Computed values

## rock-salt NaF (space group Fm-3m)
PBEsol results
remark: without LO-TO splitting
top optical phonon: 243 cm-1
expt.: highest zone-centre phonon 250.5 cm⁻¹

## Cd3Br4Cl2 (space group P-1), sheet, 1 layer
rev-vdW-DF2 results
cleavage energy: 0.19 J/m2

## VCrH3 (space group Cmme)
r2SCAN results
volume: 7.5 Å³/atom

## TiIr3Si3Ge (space group Pm)
SevenNet-0 (machine-learned potential) results
remark: doubtful: it relaxed to a cell whose proportions differ from the given one's by over 8%
bulk modulus: 104 GPa

## BaMg2Sb2 (space group P-3m1)
r²SCANh results
volume: 32.4 Å³/atom
expt.: volume 31.92 Å³/atom (diffraction)

## LaBiS3 (space group Pnma)
r2SCAN results
net moment: 0.00 μB/atom

## SmCuAs2 (space group P4/nmm)
r2SCAN results
density: 7.79 g/cm³
energy above competing phases: -32 meV/atom
states at Fermi level: 0.19 per eV per atom

## anti-CdI2-type Ag2O, using the Ag2F cell parameters
LDA results
density of states within about 0.2 eV of the Fermi level: 0.837 states/eV per atom
mean Fermi velocity: 2.561 10⁵ m/s

## CsCl-type TiFe
PET-OMAD-S (machine-learned potential) results
volume: 12.4 Å³/atom
expt.: volume 13.18 Å³/atom (diffraction)

## CsCl-type RuAl
revPBE results
density of states within about 0.2 eV of the Fermi level: 0.820 states/eV per atom
mean Fermi velocity: 5.404 10⁵ m/s
Drude plasma energy (mean over directions): 7.593 eV
resistivity times mean free path, ρλ (mean over directions): 5.705 10⁻¹⁶ Ω m²

## Pb3Zn17S17 (space group P3m1)
r2SCAN results
volume: 20.8 Å³/atom

## ordered In0.5Ga0.5Se (space group R3m), free-standing 2D crystal, 4-layer
LDA results
cleavage energy: 0.24 J/m2

## Ba2CuRhN2 (space group Pmmm)
PBEsol results
density: 6.70 g/cm³
states at Fermi level: 0.42 per eV per atom

## Pt (space group Fm-3m)
PBE results
density of states within about 0.4 eV of the Fermi level: 1.501 states/eV per atom

## RbAgTe (space group Pmma)
a calculation of effective masses (r²SCAN on HSE06+D3's structure, without spin-orbit coupling) results
hole mass in the lightest direction: 0.41 mₑ
hole mass in the heaviest direction: 1.30 mₑ
holes' distance to the next band at their edge: 0.89 eV
electrons' least distance to the next band, among the states near their edge: 0.56 eV
holes' least distance to the next band, among the states near their edge: 0.55 eV

## AgLuS2 (space group R-3m)
r²SCAN+rVV10 results
energy of formation: -1.50 eV/atom